Computed values

formula	space group	case	functional	remark	result	expt.
Y2AlN3	P-3m1	-	DFT-PBEsol	-	GH 96.86 GPa; E_VRH 247.7 GPa; elastic constant C11 320.9 GPa; elastic constant C12 136.2 GPa; elastic constant C13 96.69 GPa	-
zinc-blende GaAs	F-43m	-3% biaxial strain in the (111) plane	GFN1-xTB (tight binding)	-	atomic volume 23.1 A^3/atom	unstrained GaAs (F-43m): volume = 22.59 Å³/atom (diffraction)
CaLa₂ZrO₆	R3	-	DFT (r2SCAN)	-	atomic volume 15.0 A^3/atom	-
MgHg₂Te₃	P3m1	-	PET-OMAD-S (machine-learned potential)	without LO-TO splitting	highest Γ-point phonon frequency 242 cm^-1	-
Cs₃Cu₂Br₅	P2₁/m	-	r2SCAN+rVV10	-	atomic volume 35.3 A^3/atom	Cs3Cu2Br5 (Pnma): volume = 35.68 Å³/atom (diffraction)
YBi₂Te	Cmcm	-	DFT (r2SCAN)	-	flat-surface absorptance averaged over the solar spectrum 44 %; plasmonic FOM (−Re ε/Im ε) at 633 nm 0.07; R(633 nm) 60 %; luminous transmittance in daylight (10 nm film) 21 %	-
Zn₃SbBr₃	R3m	-	r2SCAN+rVV10, with polar phonons by Feynman's polaron	-	electron large-polaron effective mass 0.340 m₀	-
fluorite-type PtSn₂	-	-	rSCAN	-	electronic density of states near the Fermi level (within about 0.2 eV) 0.315 states/eV per atom; average electron speed at the Fermi level 9.573 10⁵ m/s	-